Task: estimate the HSE06 hybrid DFT result for SmMnSbO in P4/nmm (remark: 4f levels left out).
Answer: calculated min. direct gap 1.45 eV and bandgap calculated with spin–orbit coupling (SOC) 0.92 eV

Task: estimate the HSE06 hybrid DFT result for In₂Te₃Se₂ in Cm.
Answer: calculated min. direct gap 2.02 eV and bandgap calculated with spin–orbit coupling (SOC) 1.74 eV

Task: estimate the HSE06 hybrid DFT result for SrGe₃Cl₈ in Cm.
Answer: calculated min. direct gap 3.29 eV and bandgap calculated with spin–orbit coupling (SOC) 3.23 eV

Task: estimate the HSE06 hybrid DFT result for Tl₂MnBr₄Cl₂ in I4/mmm.
Answer: calculated min. direct gap 1.08 eV and bandgap calculated with spin–orbit coupling (SOC) 1.06 eV

Task: estimate the HSE06 hybrid DFT result for CaY₂H₈ in Immm.
Answer: calculated min. direct gap 2.36 eV and bandgap calculated with spin–orbit coupling (SOC) 1.31 eV

Q: What does HSE06 hybrid DFT give for NaZnCrO₄ in I4̄?
A: The calculated min. direct gap is 2.59 eV.

Task: estimate the HSE06 hybrid DFT result for HfTeSe in P3m1.
Answer: calculated min. direct gap 1.32 eV and bandgap calculated with spin–orbit coupling (SOC) 0.00 eV

Q: What does HSE06 hybrid DFT give for Sb₄O₅I₂ in P2₁/c?
A: The calculated min. direct gap is 3.02 eV.

Task: estimate the GW (G0W0@r²SCAN) result for AgInSiS₄ in I4̄.
Answer: calculated min. direct gap 3.52 eV, spectral weight of the quasiparticle peak at the VBM 0.76, QP weight at the CBM 0.80, bandgap calculated with spin–orbit coupling (SOC) 3.19 eV and calculated minimum vertical band gap in the presence of SOC 3.50 eV

Q: What does HSE06 hybrid DFT give for KZnB₃O₆ in P1̄?
A: The calculated min. direct gap is 6.57 eV and the bandgap calculated with spin–orbit coupling (SOC) is 6.41 eV.

Task: estimate the HSE06 hybrid DFT result for Rb2ScPu3O12 in C2.
Answer: calculated min. direct gap 2.37 eV

Q: What does HSE06 hybrid DFT give for LiMnF₅ in Pmmn?
A: The calculated min. direct gap is 3.76 eV.

Task: estimate the HSE06 hybrid DFT result for double perovskite Cs₂NaInCl₆.
Answer: calculated min. direct gap 4.57 eV and bandgap calculated with spin–orbit coupling (SOC) 4.55 eV
As measured, it has an optical gap of 4.9 eV (powder, UV-vis absorption).

Q: What does r2SCAN meta-GGA give for RbH2Cl3 in C2/c?
A: The calculated min. direct gap is 6.20 eV.

Q: What does r²SCANh give for TaNb2N5 in C2/m?
A: The calculated min. direct gap is 2.35 eV, the bandgap calculated with spin–orbit coupling (SOC) is 2.22 eV, the mass density is 7.03 g/cm3 and the energy relative to competing phases is 83 meV per atom.

Task: estimate the HSE06 hybrid DFT result for GeO₂ in C2/m.
Answer: calculated min. direct gap 4.37 eV and bandgap calculated with spin–orbit coupling (SOC) 4.28 eV
When GeO2 (rutile, P42/mnm) is measured, the band gap is 4.68 eV.

Q: What does HSE06 hybrid DFT give for Sr₂PBr in R3̄m?
A: The calculated min. direct gap is 2.37 eV.

Task: estimate the HSE06 hybrid DFT result for La₂Sn₂O₇ in Fd3̄m.
Answer: calculated min. direct gap 4.48 eV
When it is measured, the optical gap is 3.93 eV (cubic, hydrothermal powder, 13 nm crystallites, from absorption edge, UV-vis diffuse reflectance).

Task: estimate the HSE06 hybrid DFT result for Cs₂KGdI₆ in Fm3̄m.
Answer: calculated min. direct gap 4.11 eV and bandgap calculated with spin–orbit coupling (SOC) 3.77 eV

Task: estimate the HSE06 hybrid DFT result for Mg(BF₄)₂ in C2/m.
Answer: calculated min. direct gap 10.94 eV and bandgap calculated with spin–orbit coupling (SOC) 10.82 eV

Q: What does r²SCAN+U+rVV10 give for Cs₂TlCrCl₆ in Fm3̄m?
A: The calculated min. direct gap is 2.47 eV and the bandgap calculated with spin–orbit coupling (SOC) is 2.38 eV.

Q: What does HSE06 hybrid DFT give for La₁₀Bi₈O₂₇ in P1?
A: The calculated min. direct gap is 2.22 eV, the bandgap calculated with spin–orbit coupling (SOC) is 2.10 eV and the calculated minimum vertical band gap in the presence of SOC is 2.10 eV.

Q: What does HSE06 hybrid DFT give for Li2Cd2TeO6 in C2/m?
A: The calculated min. direct gap is 3.68 eV, the bandgap calculated with spin–orbit coupling (SOC) is 3.40 eV and the calculated minimum vertical band gap in the presence of SOC is 3.68 eV.

Q: What does HSE06 hybrid DFT give for C₆H₁₀ in P1̄?
A: The calculated min. direct gap is 5.85 eV and the bandgap calculated with spin–orbit coupling (SOC) is 5.84 eV.

Task: estimate the HSE06 hybrid DFT result for PtSe₂ in Pbca.
Answer: calculated min. direct gap 1.89 eV, bandgap calculated with spin–orbit coupling (SOC) 1.51 eV and calculated minimum vertical band gap in the presence of SOC 1.85 eV
Experiment gives PtSe2 (1T, P-3m1) a band gap of 0.62 eV (film, bilayer, scanning tunneling spectroscopy).

Q: What does HSE06 hybrid DFT give for pyrochlore NaSbO₃?
A: The calculated min. direct gap is 3.69 eV, the bandgap calculated with spin–orbit coupling (SOC) is 3.53 eV and the calculated minimum vertical band gap in the presence of SOC is 3.68 eV.
Experiment gives NaSbO3 (ilmenite, R-3) a band gap of 3.6 eV.

Task: estimate the HSE06 hybrid DFT result for Tl₂WO₄ in P3̄m1.
Answer: calculated min. direct gap 4.41 eV, bandgap calculated with spin–orbit coupling (SOC) 4.00 eV and calculated minimum vertical band gap in the presence of SOC 4.22 eV

Q: What does HSE06 hybrid DFT give for C₂₄H₃₀N₈O₆S₂ in P1̄?
A: The calculated min. direct gap is 2.39 eV and the bandgap calculated with spin–orbit coupling (SOC) is 2.39 eV.

Task: estimate the HSE06 hybrid DFT result for Rb₂TlNpO₆ in I4/mmm.
Answer: calculated min. direct gap 3.04 eV, bandgap calculated with spin–orbit coupling (SOC) 2.60 eV and calculated minimum vertical band gap in the presence of SOC 2.67 eV

Q: What does r²SCAN+rVV10 give for NH₄Y(C₂O₄)(SO₄)·H₂O in P2₁/c?
A: The calculated min. direct gap is 3.91 eV.

Q: What does r²SCAN+rVV10 give for SmDyNCl₃ in C2/m (remark: 4f levels left out)?
A: The calculated min. direct gap is 3.04 eV.

Q: What does HSE06 hybrid DFT give for Na₂MgZn₂Se₄ in C2/m?
A: The calculated min. direct gap is 2.55 eV and the bandgap calculated with spin–orbit coupling (SOC) is 2.42 eV.